DFT results

| compound | symmetry | case | method | remark | result | measured |
|---|---|---|---|---|---|---|
| Cs2SnO3 | Cmcm | - | DFT-HSE06 | - | theoretical bandgap energy 4.19 eV | - |
| KAg4Cl5 | I-4 | - | DFT-r2SCAN | - | D_calc 3.94 g/cm^3; energy relative to competing phases 52 meV per atom; cohesive energy (E_coh) 2.79 eV atom⁻¹ | - |
| TeCl₆ | R-3 | - | DFT-HSE06 | - | theoretical minimum vertical gap between the valence and conduction bands 2.32 eV | - |
| CaC2-type BaO₂ | - | (110)-oriented surface, 8.0 Å slab | HSE06@PBE | doubtful: the cell, or its vacuum, may be too small for this result | CBM depth below vacuum 0.75 eV | - |
| PtRb₂P₂ | Cmcm | - | r2SCAN+rVV10 | - | static εr 10.9 | - |
| NiTa₂S₅ | Cmcm | freestanding sheet, number of layers: 1 | PBE+D3(BJ) | - | energy of cleavage 0.46 J m-2 | - |
| vacancy-ordered double perovskite Cs₂TeI₆ | - | - | DFT-PBEsol | - | lowest Γ-point phonon frequency excluding acoustic modes (imaginary reported as negative) 12.24 cm-1 | - |
| GaNdBaO₄ | P2₁2₁2₁ | - | DFT-r2SCAN | - | volume per atom 14.8 Å3/atom | volume 14.85 Å³/atom (diffraction) |
| NaCuFe2Se3S | Cm | - | a study of an altermagnet's splitting in HSE06 (with r2SCAN's k-mesh correction) | from a coarse k-mesh | mean AM spin splitting at the HSE06 level 0.088 eV | - |
| FeMnLiF₆ | P321 | - | r2SCAN+U | - | total magnetic moment per atom 0.00 μB/atom | - |
| B1 YN | - | - | DFT-HSE06 | - | total magnetic moment per atom 0.00 μB/atom | - |
| Co₅Mn₄Ti | P4/mmm | - | DFT-PBE | - | D_calc 7.79 g/cm^3; energy relative to competing phases 28 meV per atom; cohesive energy (E_coh) 4.69 eV atom⁻¹; total DOS at the Fermi energy 0.74 per eV per atom | - |
| HgCoF5 | P-1 | - | r2SCAN+rVV10 | - | D_calc 6.62 g/cm^3; cohesive energy (E_coh) 3.38 eV atom⁻¹ | - |
| Cs2HgPdF6 | P4/mmm | - | DFT-r2SCAN | - | maximum local magnetic moment 1.30 Bohr magnetons; saturation magnetic polarisation Js 0.00 T; energy of the lowest non-ferromagnetic order relative to the ferromagnetic state -148 meV per magnetic atom | - |
| RuPo₂ | Pnnm | - | r2SCAN+rVV10 | - | formation energy from the elements -0.06 eV atom⁻¹ | - |
| Fe₂SiS₄ | Fd-3m | non-spin-polarized | DFT-r2SCAN | - | formation energy from the elements -0.39 eV atom⁻¹ | - |